Calculated properties

hexagonal CuScSi [P6_3/mmc] by SevenNet-0 (machine-learned potential) → energy of formation -0.66 eV/atom
CaHgAs [C2/m] by HISS → mean electron mass 0.18 m_e
Mg4PdAg3 [P4/mmm] by r²SCAN → states at the Fermi level 0.28 per eV per atom
HgCdS2 [Pmn21], interstitial S, in the growth that favours it most by r2SCAN+rVV10 with HSE06 band edges (remark: further charges may be stable) → formation energy with Fermi level in mid gap 1.24 eV
monoclinic BiBaBS4 [C2/m] by GW (G₀W₀@r2SCAN) → computed least direct gap 3.36 eV, quasiparticle weight at valence top 0.76, quasiparticle weight at conduction bottom 0.79, computed band gap with spin-orbit coupling 2.92 eV, computed least direct gap with spin-orbit coupling 3.09 eV; vs experimental value: band gap 2.34 eV (experimental value quoted from Geng et al.)
monoclinic Ti5HfN4 [C2/m] by r2SCAN+rVV10 → bulk modulus 221 GPa
monoclinic Cu2Pd3Zr2 [C2/m] by r²SCAN → wavelength (dip in reflectance) 550 nm, reflectance (dip in reflectance) 47 %
trigonal GaIn3Ca2 [P3m1] by r²SCAN → interband ε2 (3 eV) 16, interband ε2 (5 eV) 3.6
triclinic WNa4O2N2 [P-1] by r²SCAN → distance to the next valence band 0.00 eV
monoclinic Tl3LiS2 [C2/m] by r2SCAN+rVV10 → nearest neighbours (Li–S) 2.44 Å, nearest neighbours (Tl–S) 2.87 Å
orthorhombic Ag2GeS3(100)/zinc-blende BeTe(110) junction by r2SCAN+rVV10 → work of separation 0.250 J/m², shortest distance across 2.12 Å, interface dipole -0.335 eV
rhombohedral AgCaTeCl [R-3m] by PET-OMat-S+D3(BJ) (machine-learned potential) → bulk modulus 45 GPa
orthorhombic Cu3Bi6S10I [Pnma] by optB86b-vdW → computed least direct gap 0.58 eV
monoclinic TcTl2I2Br4 [C2/m] by r2SCAN+rVV10 → mean Bader charge (Tl) 0.69 e, mean Bader charge (Tc) 1.29 e, mean Bader charge (I) -0.36 e, mean Bader charge (Br) -0.49 e
HfTi4In3 [P4/mmm] by r²SCAN → states at the Fermi level 0.64 per eV per atom
tetradymite (Bi2Te2S) [R-3m], -3% uniaxial strain along [11-20], other dimensions held by DD-r2SCANH+SOC → computed band gap 0.31 eV; vs experimental value: unstrained Bi2Te2S (R-3m): band gap 0.22 eV (polycrystal, from the Seebeck coefficient against temperature)
monoclinic RhNi4Co3 [C2/m] by r²SCAN → elastic constant (C11) 394 GPa, elastic constant (C12) 123 GPa, elastic constant (C13) 140 GPa, elastic constant (C22) 375 GPa, elastic constant (C23) 176 GPa, elastic constant (C33) 370 GPa
tetragonal RbB2PO6 [I4_1/acd] by r²SCAN → density 3.33 g/cm³, energy above competing phases 19 meV/atom, cohesive energy 5.86 eV/atom
beta-NaFeO2-type zinc germanium nitride, point defect C_N, Wyckoff 4a, (x, y, z) = (0.1, 0.14, 0.39), μi fixed by the compound's decomposition products by r2SCAN with HSE06 band edges → formation energy with Fermi level at valence band top (charge +3) 2.31 eV, formation energy with Fermi level at valence band top (charge +2) 2.83 eV, formation energy with Fermi level at valence band top (charge 0) 2.63 eV, formation energy with Fermi level at valence band top (charge -1) 4.05 eV
Sc2Co4Ga3 [Cmce] by r²SCAN → net moment 0.00 μB/atom
LuNi3Cu2 [R3m], slab: large by r²SCAN (remark: −0.41 eV on another face) → adsorption energy of H less that of N by r2SCAN 0.22 eV
Ca11Cu4In9 [Cmmm] by r²SCAN → energy of formation -0.43 eV/atom
orthorhombic Y3LaSb4 [Cmmm] by r2SCAN+rVV10 → elastic constant (C44) 25.8 GPa, elastic constant (C55) 67.7 GPa, elastic constant (C66) 25.9 GPa
Im-3m K(100) on Pnnm RuP2(101) by r2SCAN+rVV10 → shortest distance across 2.98 Å, interface dipole -3.00 eV
orthorhombic RhCoFe6 [Cmmm] by r²SCAN → site moments (Co) 1.95 μB, site moments (Rh) 0.93 μB
orthorhombic Ga2CoHf [Cmcm], +2% (100) biaxial strain, out-of-plane dimension fixed by r²SCAN → density of states within about 0.2 eV of the Fermi level 0.415 states/eV per atom, mean in-plane stress, positive in tension 6.138 GPa
trigonal V2PbSrO8 [P-3] by r²SCAN → energy of formation -2.34 eV/atom
rhombohedral Sn3MnBr8 [R-3m] by r2SCAN+U+rVV10 → hole mass (in the ab plane) 2.5 m_e, hole mass (along c) 2.1 m_e
P4/mbm Nb3Si2(110) on Fm-3m CaO(100), fit 2 by r2SCAN+rVV10 (remark: this method failed a lab check: work of separation) → work of separation 1.35 J/m²
rhombohedral ScLiS2 [R-3m] by r2SCAN shifted to the HSE06 gap → computed onset above band gap 1.13 eV, onset of direct absorption at 10 per μm 3.74 eV, direct absorption at 589 nm 0.00 per μm, efficiency of an ideal solar cell 0.5 μm thick by direct absorption 0.5 %
orthorhombic Zn8Cu3La3 [Immm] by r²SCAN → resistivity times mean free path along worst axis 27.3 ×10⁻¹⁶ Ω m²
tetragonal TiAl(001) on top of PbFCl-type BaHCl(001) by r2SCAN+rVV10 with HSE06 band edges (remark: this method failed a lab check: a barrier's change between two metals on one substrate) → electron barrier 0.750 eV, hole barrier 3.68 eV